orthorhombic FeS2: calculated and measured properties

Cohesive energy: calculated: DFT (PBE) 4.21 eV/atom; r2SCAN meta-GGA 4.04 eV/atom; r2SCAN+rVV10 4.26 eV/atom | experiment: 3.92 eV per atom (marcasite)
Density: calculated: DFT (PBE) 4.895 g/cm³; r2SCAN meta-GGA 4.93 g/cm³; DFT (PBEsol) 5.103 g/cm³; DFT-LDA 5.188 g/cm³; r2SCAN+rVV10 4.97 g/cm³ | experiment: 4.88 g/cm³ (marcasite); 4.9 g/cm³ (marcasite, mineral specific gravity); 4.87 g/cm³ (marcasite, 298 K)
Highest zone-center phonon (calculated without LO-TO splitting): calculated: PET-OMat-S (machine-learned potential) 450.6 cm⁻¹; DFT-LDA 493.9 cm⁻¹; MACE-MPA-0 (machine-learned potential) 395.6 cm⁻¹; PET-MAD-S 1.6+D3(BJ) (machine-learned potential) 456.7 cm⁻¹; r2SCAN meta-GGA 457.1 cm⁻¹; DFT (PBE) 454.4 cm⁻¹; DFT (PBEsol) 481.5 cm⁻¹; PET-OMAD-S (machine-learned potential) 458.6 cm⁻¹ | experiment: 455 cm⁻¹ (Raman scattering)
Formation energy: calculated: HSE06 hybrid DFT -0.439 eV/atom; r2SCAN+rVV10 -0.57 eV/atom; r2SCAN meta-GGA -0.518 eV/atom; SevenNet-l3i5 (machine-learned potential) -0.539 eV/atom; SevenNet-0 (machine-learned potential) -0.533 eV/atom; PET-OMat-S+D3(BJ) (machine-learned potential) -0.754 eV/atom; MACE-MPA-0 (machine-learned potential) -0.525 eV/atom; DFT (PBE) -0.527 eV/atom; DFT (PBEsol) -0.718 eV/atom; PET-OMat-S (machine-learned potential) -0.522 eV/atom | experiment: -169.5 kJ/mol, or -0.5856 eV/atom (formation enthalpy, marcasite, 298.15 K); -169.4 kJ/mol, or -0.5852 eV/atom (formation enthalpy, marcasite, 298 K)
Entropy at 300 K: calculated: r2SCAN meta-GGA 51.69 J/(K mol FeS2); PET-OMAD-S (machine-learned potential) 52.86 J/(K mol FeS2); DFT (PBEsol) 50.46 J/(K mol FeS2) | experiment: 53.87 J/(mol K) (standard entropy, marcasite, 298 K); 53.9 J/(mol K) (standard entropy, marcasite, 298 K); 53.86 J/(mol K) (standard entropy, marcasite, 298 K)